First-principles data

YbPd2Al3 [P6/mmm] by r2SCAN → Yb 5d projected DOS at the Fermi level (states/eV per Yb atom) 0.57, Yb 4f projected DOS at the Fermi level (states/eV per Yb atom) 3.97, Pd 4d projected DOS at the Fermi level (states/eV per Pd atom) 0.17, Al 3p projected DOS at the Fermi level (states/eV per Al atom) 0.34
CuSc5Se8 [F-43m], T/K = 300 by r2SCAN → 50% quantile of the κL-weighted phonon frequency distribution 34 cm^-1, 90% quantile of the κL-weighted phonon frequency distribution 93 cm^-1
luzonite-type InGa3N4, negative charge carriers (e⁻) by r²SCAN + spin-orbit coupling → highest power factor normalised by the relaxation time at 300 K 1.4 ×10¹⁰ W/(m K² s), highest power factor normalised by the relaxation time at 600 K 4.0 ×10¹⁰ W/(m K² s), highest power factor normalised by the relaxation time at 900 K 7.2 ×10¹⁰ W/(m K² s)
defect spinel Zn2Ti3O8, V(O) center, 24e site, x = 0.11, y = 0.14, z = 0.39, in the growth limit that most favours the defect by r²SCAN with HSE06 band edges (remark: further charges may be stable) → defect formation energy with EF halfway between the VBM and CBM -0.42 eV
PbBi6PtI12 [R-3] by r²SCAN+rVV10 → number of 5d electrons per platinum atom in filled states 8.9, Pt 5d-band center vs. VBM (occupied states) -3.74 eV, number of 5p electrons per iodine atom in filled states 5.2, I 5p-band center vs. VBM (occupied states) -2.63 eV
C24H24MnN6O8S2 [P-1] by r²SCAN+rVV10 → saturation magnetisation μ_0M_s 0.098 T
CsLuSTe [R3m], same cell size and shape as CsLaSTe by PBEsol → lowest zone-center optical phonon frequency (negative if imaginary) 40.15 cm^-1, average high-frequency dielectric constant 5.910, zero-frequency electronic refractive index (directional average) 2.431, optical birefringence (extraordinary minus ordinary) -0.339
HfPdPtAl [F-43m] by r2SCAN → CIELAB lightness 67, CIELAB a* 4, CIELAB b* (+ yellow, − blue) 1, chroma (C*ab) 4
La2CuGa3Al4 [P-4m2] by r2SCAN → λ at the reflectance dip 460 nm, minimum reflectance of the dip 56 %
Ta2CrSe6 [C2/m], sheet, 1 layer by r²SCAN+rVV10 → calculated Eg 0.0 eV
RbMnI3 [P-1], Br substituting for I (4-fold site), 1 in 18 by r2SCAN → total spin magnetic moment of the cell 0.000 Bohr magnetons, largest local magnetic moment (spin contribution) 4.484 Bohr magnetons
Mg2SnSiN4 [I-4] by r2SCAN → hole effective mass (harmonic mean over directions) 1.100 m₀
Nb4N5 [I4/m], O substituting for N (5-fold site), 1 in 20 by HSE06 → density of states N(E) averaged over approximately EF ± 0.4 eV 0.161 states/eV per atom
Ca6AgAl [I4/mmm] by r2SCAN → formation energy relative to the convex hull 55 meV atom⁻¹, atomisation energy per atom 2.49 eV/atom, volumetric mass density 2.28 g cm⁻³
Mg5S4Se [I4/mmm], Au(Mg) center (next to 2 S and 4 Se), substitution level 1/25 by PBEsol (remark: doubtful) → total spin magnetic moment of the cell 0.103 Bohr magnetons, largest local magnetic moment (spin contribution) 0.027 Bohr magnetons
In3GaSb4 [I-42m], uniaxial [110] strain of +1% by HSE06 → calculated lowest direct bandgap 0.256 eV
Hg2GeSe4 [I-4] by r²SCAN+rVV10 → elastic constant C16 3.1 GPa
Sr2ScAsO6 [Fm-3m] by r2SCAN → modulus of rigidity (G) 113 GPa, Young's modulus of elasticity 279 GPa, Poisson's ratio σ 0.23, volumetric mass density 5.45 g cm⁻³, bulk modulus of elasticity 172 GPa, A^U 0.00
Ca3IrO6 [R-3], Ca 2p photoelectron line, reference: calcium, in space group 225 by r2SCAN → core-level binding energy referenced to the VBM 343.92 eV, core-level shift -2.28 eV, initial-state CLS -4.52 eV, screening contribution to ΔEB 2.24 eV
RbScPuCl6 [P-31c] by r²SCAN+rVV10 → nearest-neighbour bond length d(Sc–Cl) 2.52 angstrom, nearest-neighbour bond length d(Pu–Cl) 2.81 angstrom, nearest-neighbour bond length d(Rb–Cl) 3.22 angstrom
C12H10Cu2N4O8 [P21/c] by r²SCAN+rVV10 → mean atomic volume 10 Å^3/atom [observed: volume 10.39 Å³/atom (293 K, diffraction)]
Sc2VCo3 [P63/mmc] by r2SCAN → elastic constant C11 263 GPa, elastic constant C12 87.3 GPa, elastic constant C44 33.3 GPa
TiSe5 [Cmcm] by r²SCAN + spin-orbit coupling (remark: The undoped crystal's own electrons and holes change the coefficient by 10 μV/K or more up to 10¹⁹ per cm³ at 300 K, up to 10¹⁹ at 600 K and up to 10²⁰ at 900 K, and the second set's often at heavier doping and lower temperature too. Those values, of which some even have their sign reversed, hang on the gap, and on giving electrons and holes the same relaxation time. r2SCAN usually makes a gap too narrow) → intrinsic Saa(300 K) -99 uV/K, intrinsic Saa(600 K) -53 uV/K, intrinsic Saa(900 K) -22 uV/K, Seebeck tensor component Sbb at 600 K without doping -102 uV/K, Seebeck tensor component Sbb at 900 K without doping -177 uV/K
Rb3Pr2PmS6 [C2/m] by r²SCAN+rVV10 → formation energy -2.1 eV/atom
Li2BaSiS4 [I-42m] by r2SCAN → volumetric mass density 2.90 g cm⁻³, energy above the convex hull of competing phases -9 meV atom⁻¹, atomisation energy per atom 4.31 eV/atom
UPSe [P4/nmm] by r2SCAN → EFG tensor eigenvalue Vzz for P -12.5 ×10²¹ V/m², asymmetry parameter η of the P EFG tensor 0.00, EFG tensor eigenvalue Vzz for Se -1.81 ×10²¹ V/m², asymmetry parameter η of the Se EFG tensor 0.00
Mg2TaN3 [C2/c], T/K = 300 by r2SCAN → force from third-order IFCs as % of that from second-order IFCs at classical thermal displacements 13, Γ_4ph as a percentage of Γ_total for heat-carrying phonons 3, off-diagonal contribution to lattice thermal conductivity in percent 2
FrLiWO4 [I-4] by r²SCAN+U → me* (DOS) 0.51 m₀, Nc at 300 K 9.2e+18 per cm³, CB1–CB2 separation 0.85 eV, effective mass of a hole (m*h) 5.3 m₀, hole density-of-states effective mass 13 m₀, 300 K effective density of valence-band states NV 1.2e+21 per cm³
Ca3InO [P63/mmc] by r2SCAN → elastic constant C11 87.1 GPa, elastic constant C12 29.8 GPa, elastic constant C13 11.2 GPa, elastic constant C33 114 GPa, elastic constant C44 10.0 GPa
LiSr2Pt4Si3 [P-4m2] by r2SCAN → unscreened Drude plasma frequency ħω_p 4.25 eV, lowest bare plasma energy over all polarisations 3.33 eV, lowest plasmon energy 15.01 eV, plasmonic figure of merit −ε′/ε″ at 633 nm 0.71, αs (opaque sample) 39 %, luminous transmittance T_lum for a 10 nm thin film 44 %
LiBF4 [P3121] by r2SCAN → formation energy relative to the convex hull 5 meV atom⁻¹, atomisation energy per atom 5.05 eV/atom, volumetric mass density 2.13 g cm⁻³ [observed: density 1.967 g/cm³]
MgSbSe2I(010) surface [C2/m], 6.1 Å thin film by r2SCAN → calculated Eg 0.7 eV